Within r²SCAN, tetragonal Ba<sub>2</sub>Sr<sub>2</sub>As<sub>2</sub>O (I4/mmm, #139) is found to have a volume of 29.7 Å³ per atom. tetragonal La<sub>2</sub>MnO<sub>2</sub>Se<sub>2</sub> (P-4m2, #115) was studied in r²SCAN, where its volume equals 21.3 Å³ per atom. orthorhombic ordered Ba<sub>0.5</sub>Ca<sub>0.5</sub>Mg<sub>2</sub>Sb<sub>2</sub> (Cmme, #67) (superlattice, 2/2 stacking) was studied in PBEsol, where its volume equals 28.6 Å³ per atom. monoclinic Sr<sub>3</sub>Pd<sub>4</sub>Si<sub>2</sub> (C2/m, #12) was studied in r²SCAN, where its volume equals 23.1 Å³ per atom. BaSr2Ca3O6 (C2) was studied in PBEsol, where its volume equals 18.7 Å³ per atom. cubic LaPt<sub>3</sub> (Pm-3m, #221) was studied in r²SCAN, where its volume equals 18.7 Å³ per atom. Experimentally, it has a volume of 16.91 Å³/atom (diffraction). cubic Ba<sub>2</sub>TiSnSe<sub>6</sub> (Fm-3m, #225) was studied in PBEsol, where its volume equals 27.2 Å³ per atom. monoclinic Ni<sub>5</sub>O<sub>6</sub> (C2/m, #12) was studied in r²SCAN, where its volume equals 9.5 Å³ per atom. Rb2HoYS4 (P2/m) was studied in r²SCAN+rVV10, where its volume equals 26.8 Å³ per atom. Within r²SCAN, Sc2TiRh3 (Cmmm) is found to have a volume of 16.0 Å³ per atom. Within r²SCAN, trigonal In<sub>4</sub>Al<sub>2</sub>NAs<sub>5</sub> (P3m1, #156) (under biaxial strain of -2% in the (0001) plane) is found to have a volume of 23.5 Å³ per atom. Within r²SCAN+rVV10, trigonal SnBi<sub>4</sub>S<sub>7</sub> (P-3m1, #164) is found to have a volume of 25.8 Å³ per atom. trigonal CuBi<sub>3</sub> (P-3, #147) was studied in r²SCAN+rVV10, where its volume equals 29.3 Å³ per atom. Within r²SCAN-L, tetragonal sodium zinc arsenate (NaZnAsO<sub>4</sub>) (I-4, #82) is found to have a volume of 14.9 Å³ per atom. Within PBEsol, Sr3Ag11 (Immm) is found to have a volume of 21.9 Å³ per atom. rhombohedral Bi<sub>3</sub>S<sub>4</sub> (R-3m, #166) was studied in r²SCAN+D4, where its volume equals 26.4 Å³ per atom. tetragonal YTaGe (P4/nmm, #129) was studied in HSE06, where its volume equals 21.1 Å³ per atom. Within r²SCAN+rVV10, orthorhombic Si<sub>3</sub>Se<sub>2</sub>S<sub>4</sub> (Fdd2, #43) is found to have a volume of 24.7 Å³ per atom. Within r²SCAN, monoclinic Sr<sub>4</sub>Cu<sub>2</sub>Zn<sub>3</sub> (C2/m, #12) is found to have a volume of 27.3 Å³ per atom. Within r²SCAN+rVV10, rhombohedral Cs<sub>4</sub>LaU<sub>3</sub>Se<sub>8</sub> (R-3m, #166) is found to have a volume of 34.5 Å³ per atom. Within r²SCAN+rVV10, monoclinic Sb<sub>5</sub>Se<sub>5</sub>S<sub>2</sub> (C2/m, #12) is found to have a volume of 27.0 Å³ per atom. RhIr4Al5 (P4/mmm) was studied in r²SCAN, where its volume equals 13.4 Å³ per atom. Within PBEsol, Sc2HfN2 (Immm) is found to have a volume of 13.6 Å³ per atom. monoclinic Ni<sub>5</sub>PdTe<sub>12</sub> (C2/m, #12) was studied in r²SCAN+rVV10, where its volume equals 23.7 Å³ per atom.